First-principles data

Crystal & Symmetry & System & Functional & Remark & Result & measured \\
\hline
Si₃As₄ & P4̄3m, no. 215 & - & r2SCAN + SOC & The undoped crystal's own electrons and holes change the coefficient by 10 μV/K or more up to 10¹⁸ per cm³ at 600 K and up to 10¹⁹ at 900 K, and the second set's often at heavier doping and lower temperature too. Those values hang on the gap, and on giving electrons and holes the same relaxation time. r2SCAN usually makes a gap too narrow. HSE06 gives these bands a gap of 0.92 eV & ratio of electrical conductivity to relaxation time at 600 K without doping 0.025 ×10¹⁸ per Ω m s; ratio of electrical conductivity to relaxation time at 900 K without doping 0.39 ×10¹⁸ per Ω m s & - \\
Dy₂SnS₅ & Pbam, no. 55 & - & r2SCAN & - & m*h,a 0.59 mₑ; hole effective mass along the b axis 1.6 mₑ; hole effective mass along the c axis 1.8 mₑ & - \\
LaAuSe & P4/nmm & - & r2SCAN+rVV10 & - & occupation n_5d per La atom 1.9; occupation n_4f per La atom 0.2; band center ε_4f − EF of occupied La states -2.76 eV; occupation n_5d per Au atom 9.7; band center ε_5d − EF of occupied Au states -4.24 eV; occupation n_4p per Se atom 4.5 & - \\
CuMg2GaSe4 & I-4 & - & r2SCAN & - & high-frequency dielectric constant ε∞ (r2SCAN) 5.96 & - \\
C₁₆H₂₃N₃O₅ & P1, no. 1 & - & HSE06 & - & computed bandgap energy 3.65 eV & - \\
Li₂Pb₃Cl₈ & C2/m, no. 12 & - & r2SCAN+rVV10 & - & lithium electric field gradient (Vzz) 0.067 ×10²¹ V/m²; asymmetry parameter of the electric field gradient at Li 0.64; absolute value of eQV_zz/h at the lithium nucleus 0.064 MHz; highest-frequency Li NQR line 0.034 MHz & - \\
Zn₉Li & P4/mmm, no. 123 & - & HSE06 & - & mean density of states in a window of roughly ±0.2 eV centred on EF 0.265 states/eV per atom & - \\
Ta5Te8 & C2/m & - & r2SCAN+rVV10 & - & minimum tantalum–tellurium bond distance d_min 2.72 Å & - \\
BaNiF6 & R-3m & - & r2SCAN+U & has imaginary modes; without LO-TO splitting & ω_max(Γ) 634 1/cm & - \\
C₂₂H₁₈O₆ & C2, no. 5 & - & r2SCAN+rVV10 & - & bulk modulus B 16 GPa & - \\
CaHf₃S₆ & C2/m, no. 12 & wavelength: 633, thickness: 10 & PBEsol & - & CIE a* -11; CIE 1976 colour parameter b* -13; metric chroma (C*) 17; integrated solar absorptance A_sol of an optically flat surface 61 %; light transmittance τv of a layer of thickness 10 nm under daylight illumination 67 %; spectral bandwidth of optical hyperbolicity 0.89 eV & - \\
Cd₆S₅Se & Cm, no. 8 & neutral cadmium vacancy (site 3 of 6), 36-atom supercell, referenced to the pure elements & PBEsol & doubtful & defect formation energy 3.83 eV & - \\
BiV5O10 & C2/m & - & r2SCAN+U & - & formation energy -2.34 eV/atom & - \\
Al2S2BrCl & Cm & - & r2SCAN+rVV10 & - & energy above the convex hull 20 meV per atom; cohesion energy 4.11 eV/atom; mass per unit volume 2.60 g/cm³ & - \\
calcite-type FeBO₃ & - & - & r2SCAN+U & - & bulk modulus B 196 GPa & bulk modulus 200.1 GPa (rhombohedral calcite-type, low-pressure high-spin, single crystal, 298 K, single-crystal XRD) \\
Sr₂GeTe₄ & P2₁/m, no. 11 & - & r2SCAN+rVV10 & - & linear pressure coefficient of Eg -77.8 meV/GPa; computed slope of Eg versus the natural logarithm of volume 2.23 eV; computed slope of the minimum direct gap vs. ln(V/V0) 1.06 eV; bulk modulus 28.7 GPa & - \\
Ni₂PtSe₄ & P1̄, no. 2 & - & r2SCAN & - & D(EF) 0.53 per eV per atom & - \\
tetragonal NbP(001) on a monoclinic GeS₂(001) substrate & - & - & r2SCAN+rVV10 & - & shortest interatomic distance across the interface 2.37 Å & - \\
(011̄8)-oriented Th₃ZrC₄ surface & R3̄m, no. 166 & - & r2SCAN & - & non-dissociative N₂ adsorption energy with the r2SCAN functional -0.78 eV & - \\
Cu₂CdSiTeSe₃ & Cm, no. 8 & phosphorus dopant on a silicon site & HSE06 & - & E(+/0) - E_VBM 0.97 eV; E_CBM - E(+/0) 0.40 eV; E(0/−) - E_VBM 1.32 eV; E_CBM - E(0/−) 0.05 eV & - \\
Y₆FeTe₂ & P6̄2m, no. 189 & - & r2SCAN + SOC & - & orbital moment of Fe for a-axis magnetisation 0.046 μ_B & - \\
cubic double perovskite Ba₂ScTaO₆ & - & titanium dopant on a tantalum site & r2SCAN with HSE06 band edges & - & zero-phonon transition energy for electron capture by the q = 0 defect 3.89 eV; E_rel (e⁻ capture at q = 0) 0.89 eV; mean phonon energy of the q → q − 1 electron-capture transition with q = 0 57 meV; S (Huang–Rhys, lower bound) for e⁻ capture at q = 0 15.6; classical electron capture barrier ΔEb (initial charge 0) 2.53 eV; luminescence band maximum for radiative capture of an electron by the defect with charge 0 3.00 eV & - \\
LaTaO₄ & I4₁/a, no. 88 & - & TASK & - & computed minimum vertical band gap 5.998 eV & - \\
NaTbO2 & R-3m & - & PBEsol & - & computed bandgap energy 0.19 eV & - \\
(0 0 1)-oriented WAl surface & P4/nmm, no. 129 & slab: large & RPBE & - & adsorption energy of atomic hydrogen at the GGA-RPBE level 0.13 eV; ΔE_OH* (RPBE) -0.764 eV; RPBE ΔΔE_ads (H − OH) 0.90 eV & - \\
BaCuCr2O8 & P-1 & - & r2SCAN+U & - & magnetization M 0.08 μB per atom & - \\
Fe₂AlSi & P2₁, no. 4 & double counting: fixed, bands: pbesol, kelvin: 600 & PBEsol+DMFT at 600 K with a fixed double counting, paramagnetic & - & DMFT gap in the paramagnetic phase 0.0 eV; DMFT mass enhancement 1/Z 1.85; γ per formula unit (DMFT) 25.4 mJ/(mol K²); maximum persistent local moment μ_loc (one Cartesian component, paramagnetic DMFT) 0.65 μ_B; largest DMFT instantaneous on-site magnetic moment (z component) 1.77 μ_B & - \\
LaScAg₂F₈ & I4/mmm, no. 139 & - & PBEsol & doubtful & directional harmonic mean hole mass ⟨1/mh*⟩⁻¹ 8.169 mₑ & - \\
Sr3TaN3 & Cmcm & - & r2SCAN & - & formation energy -1.11 eV/atom & - \\
Na₂Sc₂Sb₂O & I4/mmm, no. 139 & - & r2SCAN & - & N(EF) with SOC 0.05 per eV per atom & - \\
La₃MnGaS₇ & P6₃, no. 173 & - & PBEsol+DMFT & not the ground state & largest lasting magnetic moment of any d shell in the paramagnetic regime 4.720 μ_B; largest equal-time local magnetic moment of any d shell 4.750 μ_B & - \\
YCuTe2 & P2/m & (100) surface & r2SCAN+rVV10 & - & VBM depth below vacuum 5.03 eV & - \\